r2SCAN+U run on Fe6OF11 (Amm2) finished: distance to the convex hull = 16 meV atom⁻¹, theoretical density = 4.31 g/cm³
DFT (r2SCAN) run on Zr3Te (I-4) finished: average volume per atom = 23 Å³/atom
MACE-MPA-0 (machine-learned potential) run on HfTi2Cr (Immm) finished: minimum optical phonon frequency ω_min at the Γ point (imaginary modes negative) = 86.20 cm-1
r2SCAN + spin-orbit coupling run on BaSc2Ni9 (R-3m) finished: magnetic polarization J (spin only) = 0.14 T
r2SCAN+rVV10 run on C18H32Cl2N12O4Zn (P-1) finished: Pugh ratio (K/G) = 3.30, longitudinal speed of sound = 3.41 km s⁻¹, transverse acoustic velocity = 1.58 km s⁻¹, mean sound velocity vm = 1.78 km s⁻¹, TD = 250 K, κL,min = 0.81 W/mK
hybrid DFT (HSE06) run on NaSrInAs2 (C2/m) finished: computed bandgap = 0.8 eV
DFT (LDA) run on δ-WN (P-6m2), +4.5% uniaxial strain parallel to [0001] finished: average volume per atom = 10 Å³/atom; vs experimental value: unstrained WN (P-6m2): volume 10.23 Å³/atom (diffraction)
r2SCAN+rVV10 run on AsTeSe (C2/m) finished: formation energy = 0.0 eV atom⁻¹
DFT (r2SCAN) run on Gd3TaO7 (Cmcm) finished: formation energy = -3.6 eV atom⁻¹
DFT (r2SCAN) run on Y2Pd3AuSn4 (P-4m2) finished: ρλ along the worst axis = 16.8 ×10⁻¹⁶ Ω m²
mBEEF run on Ga5AlSb6 (Pmm2), neutral H_i, 24-atom simulation cell, with respect to the elemental phases (remark: doubtful: it includes the strain energy of another functional's geometry) finished: energy of formation = 1.7 eV
r2SCAN + spin-orbit coupling run on half-Heusler VRuSb (remark: The undoped crystal's own electrons and holes change the coefficient by 10 μV/K or more up to 10¹⁹ per cm³ at 600 K and up to 10²⁰ at 900 K, and the second set's often at heavier doping and lower temperature too. Those values, of which some even have their sign reversed, hang on the gap, and on giving electrons and holes the same relaxation time. HSE06 gives these bands a gap of 1.05 eV) finished: thermopower of the undoped material at 300 K assuming DOS-proportional scattering = -510 uV/K, thermopower of the undoped material at 600 K assuming DOS-proportional scattering = -286 uV/K, thermopower of the undoped material at 900 K assuming DOS-proportional scattering = -182 uV/K